Computed values

Cu₂ZnSnSe₃S (P1), H at an interstitial site (Hᵢ) by HSE06 hybrid DFT → ε(+1/0) − E_v 0.91 eV, donor ionization energy (+1/0) 0.00 eV
Co₂AuAl₃ (P4/mmm) by r2SCAN meta-GGA → position of the reflectivity dip 600 nm, dip reflectivity R_dip 41 %
CuInHfS₄ (Imma), F-for-S substitution (F(S)), Wyckoff position 8h (0, 0.01, 0.25) by r2SCAN with HSE06 band edges (remark: further charges may be stable) → ε(+1/0) − E_v 1.29 eV, donor ionization energy (+1/0) 0.01 eV
BaCu2P2S6 (P-1), electrons by r2SCAN + spin-orbit coupling → S at carrier concentration 1e+18 cm⁻³ and T = 300 K -572 μV K⁻¹, S at carrier concentration 1e+19 cm⁻³ and T = 300 K -375 μV K⁻¹, S at carrier concentration 1e+20 cm⁻³ and T = 300 K -191 μV K⁻¹, S at carrier concentration 1e+21 cm⁻³ and T = 300 K -57 μV K⁻¹
Ni3Si on Si(001), with segregated Sr by r2SCAN meta-GGA → specific interfacial energy 0.47 J/m^2
SrNi₂(PO₄)₂ (R-3) by r2SCAN+U shifted to the HSE06 gap → energy at which direct absorption first reaches 1 per micrometre 5.62 eV, computed onset–gap separation (E_onset − E_gap) 0.00 eV, energy at which direct absorption first reaches 10 per micrometre 5.75 eV, coefficient of direct absorption for 589 nm light 0.00 per μm, limiting efficiency of a 0.5-micrometre-thick solar cell based on the direct absorption spectrum 0.0 %
YSc5Ir6 (Cmmm) by r2SCAN meta-GGA → mean atoms-in-molecules (AIM) basin volume for Y 12.7 Å3, mean atoms-in-molecules (AIM) basin volume for Sc 9.6 Å3, mean atoms-in-molecules (AIM) basin volume for Ir 24.2 Å3
Ta2RhCu (P4mm) by r2SCAN meta-GGA → imaginary dielectric function ε_2 (interband only) at 0.5 eV 58, imaginary dielectric function ε_2 (interband only) at 0.75 eV 53, imaginary dielectric function ε_2 (interband only) at 1 eV 34, imaginary dielectric function ε_2 (interband only) at 1.25 eV 28, imaginary dielectric function ε_2 (interband only) at 1.5 eV 25, imaginary dielectric function ε_2 (interband only) at 2 eV 18
HfZrSnS6 (Cm) by HSE06+D3(BJ) → bulk elastic modulus 44 GPa
chalcostibite copper antimony disulphide (Pnma) by MS2 → atomic volume 20.4 Å³ per atom; vs observed: volume = 20.69 Å³/atom (diffraction)
Sr₄CuFe₃O₁₂ (Im-3m) by r2SCAN+U → electric field gradient asymmetry η at the iron nucleus 0.00
ThMgAsN (R-3m) by r2SCAN meta-GGA → 6d-projected electron count per Th site in the occupied bands 2.0, centroid of the occupied Th 6d PDOS (E_VBM = 0) -2.93 eV, 5f-projected electron count per Th site in the occupied bands 0.6, centroid of the occupied Th 5f PDOS (E_VBM = 0) -1.50 eV, 4s-projected electron count per As site in the occupied bands 1.7, centroid of the occupied As 4s PDOS (E_VBM = 0) -9.98 eV